{"compound": "monoclinic Ba2Cd2(PO4)2(TeO3)", "space_group": "P21/c, no. 14", "method": "r2SCAN+U ΔSCF, scaled to measurement", "remark": "in a strongly distorted host", "estimated energy of Ce³⁺'s lowest 4f-5d absorption [eV]": 3.97}
{"compound": "tetragonal Sr2H2Te", "space_group": "I4/mmm, no. 139", "method": "PBEsol ΔSCF, scaled to measurement", "estimated energy of Ce³⁺'s lowest 4f-5d absorption [eV]": 2.20}